In2ScN3 (P-3m1) was studied in GGA-PBEsol, where its density equals 7.279 g/cm³, its mean distance to the nearest neighbour equals 2.280 Å, its lattice constant a equals 3.257 Å, its lattice constant c equals 7.863 Å and its mean distance from the Sc site to its 6 nearest neighbours equals 2.245 Å.
NiCo₃Si₄ (R3) (ε_biax = -3% in the (0001) plane, all other strains zero) was studied in GGA-PBEsol (remark: doubtful), where its energy relative to the unstrained cell equals 36.46 meV/atom.
YScSCl2 (P3m1) was studied in r2SCAN+rVV10, where its energy of formation equals -2.33 eV per atom.
Within PET-OMAD-S (machine-learned potential), Pb₃Ag (Pm-3m) is found to have an energy of formation of 0.12 eV per atom.
PtAg (P4/mmm) was studied in GGA-PBEsol, where its resistivity at 300 K equals 6.5 μΩ cm.
cubic lead fluoride was studied in PET-OMAD-S (machine-learned potential), where its shear modulus (Hill average) equals 19.08 GPa, its Young's modulus (Hill average) equals 52.33 GPa, its elastic constant C11 equals 95.65 GPa, its elastic constant C12 equals 53.61 GPa, its elastic constant C44 equals 17.89 GPa and its Poisson's ratio (Hill average) equals 0.371. When PbF2 (Fm-3m) is measured, the shear modulus is 22.7 GPa (β), the Young's modulus is 60.6 GPa (β), the C11 is 88.8 GPa (fluorite, single crystal), the C12 is 47.1 GPa (at room temperature), the C44 is 24.54 GPa (cubic, single crystal, 300 K) and the Poisson's ratio is 0.334 (fluorite, 298 K, Hill average of single-crystal elastic constants, resonance).
Within r²SCAN, Al₃ZnCa₂ (P6₃/mmc) is found to have a net moment of 0.00 μB per atom.
Within r²SCAN, YTiGe (P4/nmm) is found to have a largest atomic moment of 0.75 μB, a magnetisation of 0.09 T, a size of the spin polarisation at Fermi level of 35 % and a lead of parallel spins over the best other order of 38 meV per magnetic atom.
SnSi3 (Fmm2) (-0.5% biaxial strain in the (001) plane) was studied in MACE-MPA-0 (machine-learned potential), where its energy relative to the unstrained cell equals 0.365 meV/atom and its mean in-plane stress, positive in tension equals -0.467 GPa.
Within r²SCAN, Ir3B2 (P63/mmc) is found to have an energy of formation of -0.18 eV per atom.
PdCsF₄ (P4/mbm) (j: 0.35, double counting: following, kelvin: 600) was studied in PBEsol+DMFT at 600 K with J = 0.35 eV, where its magnetic ions' share of the states at the poorer edge of the gap by DMFT, taken as 0 if there is no gap or a wide band sets it equals 0.0 %.
antifluorite sodium sulfide (Fm-3m) (pressure: 4 GPa) was studied in GLLB-SC (remark: doubtful), where its hole mass (harmonic mean over directions) equals 1.332 m_e.
Hf₄YC₅ (I4/m) was studied in r²SCAN, where its density equals 10.92 g/cm³, its energy above competing phases equals 102 meV/atom, its cohesive energy equals 7.62 eV/atom and its states at Fermi level equals 0.26 per eV per atom.
Within r²SCAN, Cu₉O₈ (Pmmm) is found to have a largest atomic moment of 0.58 μB, a magnetisation of 0.00 T and a lead of parallel spins over the best other order of -33 meV per magnetic atom.
Hg₂Mn₄Sr₃P₆ (C2/m) was studied in HSE, where its calculated band gap equals 0.79 eV.
rocksalt sodium chloride (Fm-3m) was studied in r²SCAN, where its volume equals 21.9 Å³ per atom. In the lab, it shows a volume of 22.43 Å³/atom (298 K, diffraction).